crystal	symmetry	case	theory	volume per atom [Å³ per atom]	measured
Cs3Ge3BrCl8	Cm, no. 8	-	r2SCAN+rVV10	31	-
CaFeO3	Pnma	-	r2SCAN+U	11	-
Ca6N	P-3m1, no. 164	-	BEEF-vdW	34	-
layered lithium cobalt dioxide	R-3m, no. 166	at 15 GPa	GGA-PBE	8	LiCoO2 (R-3m) at ambient pressure: volume = 8.04 Å³/atom (298 K, diffraction)
Nb2NS2	P63/mmc, no. 194	-	r2SCAN+rVV10	16	-
BaY3O5	Cmcm	-	GGA-PBE	16	-
SnGaCuSe4	I-4, no. 82	-	r2SCAN+rVV10	25	-
lithium boronitride (Li3BN2)	C2/m, no. 12	-	r²SCAN	9	Li3BN2 (P42/mnm): volume = 9.45 Å³/atom (diffraction)
Mg6COF6	Fm-3m	-	r²SCAN	11	-
La2CsI4Cl	I4/mcm, no. 140	-	HSE06+D3	35	-
Ca2SbI	R-3m, no. 166	-	r2SCAN+rVV10	34	-
WPtGe2	Fm-3m	-	GGA-PBEsol	15	-
chlorine(V) fluoride (ClF5)	I4, no. 79	-	r2SCAN+rVV10	13	-
AlBi2Te2BrCl4	C2/c, no. 15	-	r2SCAN+D4	30	volume = 29.36 Å³/atom (100 K, diffraction)
A-type lanthanum sesquioxide	-	+0.5% uniaxial strain along [11-20]	GGA-PBEsol	16	unstrained La2O3 (Ia-3): volume = 18.62 Å³/atom (diffraction)
fcc iridium	Fm-3m, no. 225	-	GFN1-xTB (tight binding)	15	volume = 14.15 Å³/atom (diffraction)